DFT results

With r2SCAN meta-GGA, we obtain for trigonal NaAlS2 in No. 164 an atomic volume of 17.9 A^3/atom.
Calculations on monoclinic K2Tl2SiTe4 in No. 15 with r2SCAN+rVV10 yield an atomic volume of 37.9 A^3/atom.
Calculations on rhombohedral Mn2CrNbO6 in No. 146 with r2SCAN+U yield an atomic volume of 11.2 A^3/atom.
Calculations on orthorhombic ordered Cs1.5Na0.5Te in No. 63 with r2SCAN meta-GGA yield an atomic volume of 50.5 A^3/atom.
With DFT (PBE), we obtain for GaAlN2 in R3m an atomic volume of 11.3 A^3/atom.
Calculations on rhombohedral AgI in No. 160 with r2SCAN+D4 yield an atomic volume of 32.2 A^3/atom. Experimentally, AgI (P6mm) has a volume of 34.45 Å³/atom (diffraction).
With r2SCAN meta-GGA, we obtain for orthorhombic NaTcO3 in No. 62 an atomic volume of 11.0 A^3/atom.
With DFT (PBE), we obtain for body-centered cubic Rb (pressurized to 1.5 GPa) an atomic volume of 62.3 A^3/atom. Experimentally, Rb (Im-3m) at ambient pressure has a volume of 88.56 Å³/atom (90 K, diffraction).